DFT results

Task: estimate the r2SCAN + SOC result for C4H6Mn2O6 (space group P21/c).
Answer: magnetic anisotropy constant 0.068 MJ/m³ and magnetic anisotropy energy 0.036 meV per magnetic atom

Task: estimate the DFT-HSE06 result for Sr2CdO3 (space group Immm).
Answer: theoretical band gap 3.22 eV

Q: What does DFT-r2SCAN give for CaMoN3 (space group C2/m)?
A: The field gradient Vzz (Ca) is 3.70 ×10²¹ V/m², the field gradient's asymmetry (Ca) is 0.28, the quadrupole coupling size (Ca) is 3.65 MHz, the highest NQR line (Ca) is 0.777 MHz, the field gradient Vzz (Mo) is 13.2 ×10²¹ V/m² and the field gradient's asymmetry (Mo) is 0.59.

Q: What does r2SCAN+U shifted to the HSE06 gap give for KLi3Ni4F12 (space group Im-3)?
A: The onset of direct absorption at 10 per μm is 6.63 eV, the direct absorption at 589 nm is 0.00 per μm and the efficiency of an ideal solar cell 0.5 μm thick by direct absorption is 0.0 %.

Q: What does r2SCAN+rVV10 give for 121Sb Mössbauer spectroscopy of RhCuSb6 (space group C2/m)?
A: The mean isomer shift against InSb is -1.33 mm/s.

Task: estimate the PBE0 result for wulfenite (PbMoO4) (remark: of the electrons alone, at long wavelengths).
Answer: refractive index 2.12 and birefringence 0.0708
Experimentally, it has a refractive index of 2.386 (at 633 nm) and a size of the birefringence of 0.121 (wulfenite, at 589 nm, uniaxial negative).

Q: What does DFT-r2SCAN give for Sc6CoBi2 (space group P-62m)?
A: The colour CIELAB (L*) is 72, the colour CIELAB (a*) is 3, the colour CIELAB (b*) is 1 and the colour CIELAB (C*) is 3.

Q: What does DFT-r2SCAN give for MgTi5N6 (space group C2/m)?
A: The bulk modulus is 275 GPa.

Task: estimate the DD-r2SCANH with spin-orbit coupling result for Mg2ZnAs2 (space group Fdd2).
Answer: excess of the least direct gap over the band gap by DD-r2SCANH 0.00 eV

Q: What does DFT-r2SCAN give for Pd4Au3Bi (space group I4/mmm)?
A: The quadrupole coupling size (Bi) is 122 MHz and the highest NQR line (Bi) is 20.4 MHz.

Task: estimate the DFT-PBEsol result for a (100) film of Co2PtNi3Al6 (about 12 Å thick ({102} on the underlying tetragonal axes), with Cu for the outermost Co).
Answer: work function 4.71 eV

Q: What does DFT-r2SCAN give for NiPt9Zn2 (space group P4/mmm)?
A: The theoretical band gap is 0.00 eV.

Task: estimate the DFT-r2SCAN result for YFe4Sb2 (space group P42/mnm).
Answer: field gradient Vzz (Y) 0.68 ×10²¹ V/m², field gradient's asymmetry (Y) 0.06, field gradient Vzz (Fe) 3.92 ×10²¹ V/m², field gradient's asymmetry (Fe) 0.17, field gradient Vzz (Sb) 10.7 ×10²¹ V/m² and field gradient's asymmetry (Sb) 0.30

Task: estimate the r2SCAN+U+rVV10 result for TlSrFe2Cl8 (space group C2/m).
Answer: states at the Fermi level per eV per atom of its element (Tl 6s) 0.016, states at the Fermi level per eV per atom of its element (Tl 6p) 0.030, states at the Fermi level per eV per atom of its element (Sr 4d) 0.049, states at the Fermi level per eV per atom of its element (Fe 3d) 3.36 and states at the Fermi level per eV per atom of its element (Cl 3p) 0.19

Q: What does r2SCAN + SOC give for negative charge carriers (e⁻) in SrLaAuS3 (space group Cmcm)?
A: The Seebeck coefficient at 900 K (doping 1e+18 per cm³) is -580 μV/K, the Seebeck coefficient at 900 K (doping 1e+19 per cm³) is -386 μV/K, the Seebeck coefficient at 900 K (doping 1e+20 per cm³) is -220 μV/K and the Seebeck coefficient at 900 K (doping 1e+21 per cm³) is -105 μV/K.

Q: What does rVV10 give for LiH4PCO3 (space group P21/c)?
A: The volume is 9.8 Å³/atom.
As measured, it has a volume of 9.95 Å³/atom (85 K, diffraction).

Q: What does DFT-r2SCAN give for Y4C7 (space group P21/c)?
A: The volume is 14.5 Å³/atom.

Q: What does DFT-r2SCAN give for Li2IrSi3 (space group P63/mmc)?
A: The absorption of a small sphere in water (400 to 700 nm) is 8.7 μm²/μm³ and the absorption of a small sphere in water (700 to 1350 nm) is 9.1 μm²/μm³.

Q: What does r2SCAN+U give for BiMg2MnO6 (space group R3)?
A: The electrons per atom (filled shells, O 2p) is 5.1 and the band centre from the valence band top (filled shells, O 2p) is -3.33 eV.

Task: estimate the r2SCAN+rVV10 with HSE06 band edges result for a rhombohedral KSmS2(10-14)/cubic GaAs(110) junction (remark: 4f levels left out).
Answer: valence offset (film less substrate) -1.37 eV and conduction offset (film less substrate) 0.420 eV

Task: estimate the DFT-r2SCAN result for Sr2Rh2Ga (space group Immm).
Answer: unscreened plasma energy of free electrons 4.35 eV, least unscreened plasma energy over polarisations 2.94 eV, lowest plasmon 6.76 eV, sunlight absorbed by an opaque piece 47 %, daylight through a 10 nm film 36 % and width of hyperbolic range 0.25 eV

Task: estimate the DD-RSH-CAM with spin-orbit coupling result for CaHgO2 (space group R-3m).
Answer: theoretical band gap 5.16 eV

Task: estimate the HSE06, with r2SCAN's spin-orbit correction result for pseudowollastonite-type SrGeO3 (space group C2/c).
Answer: theoretical band gap in the photodiode 5.29 eV

Q: What does MACE-MPA-0 (machine-learned potential) give for Zr6Zn7 (space group R-3m)?
A: The bulk modulus is 92 GPa.

Task: estimate the r2SCAN+rVV10 result for LiPbI3 (space group P21/m).
Answer: energy above hull 19 meV/atom, cohesive energy 2.78 eV/atom, density 5.12 g/cm³ and formation energy with spin-orbit coupling -0.907 eV/atom

Q: What does DFT-r2SCAN give for CaPd3Zn2 (space group P6/mmm)?
A: The mean Bader basin volume (Ca) is 14.6 Å³, the mean Bader basin volume (Pd) is 21.2 Å³ and the mean Bader basin volume (Zn) is 13.8 Å³.

Task: estimate the DFT-r2SCAN result for EuLuCuS3 (space group Cmcm).
Answer: energy above hull 0.0 meV/atom, cohesive energy 5.12 eV/atom and density 6.56 g/cm³

Q: What does HSE06 + SOC give for MgCd4Te5 (space group I-4m2)?
A: The undoped conductivity over relaxation time (900 K) is 0.00025 ×10¹⁸ per Ω m s.

Q: What does DFT-PBEsol give for InBiO4 (space group Cmmm) ((001)-plane biaxial strain: +1.5%, cell clamped out of plane) (remark: without LO-TO splitting)?
A: The highest zone-center phonon is 620 cm-1.

Q: What does revPBE give for cubic Laves phase ZrCr2?
A: The spin moment of Cr is 0.00 μB.

Task: estimate the DFT-r2SCAN result for Au7Sb (space group C2/m).
Answer: mean Bader charge (Au) -0.09 e and mean Bader charge (Sb) 0.64 e

Task: estimate the DFT-PBEsol result for NaLi3Sn2O6 (space group P1) (remark: doubtful).
Answer: hole mass (harmonic mean over directions) 2.183 m_e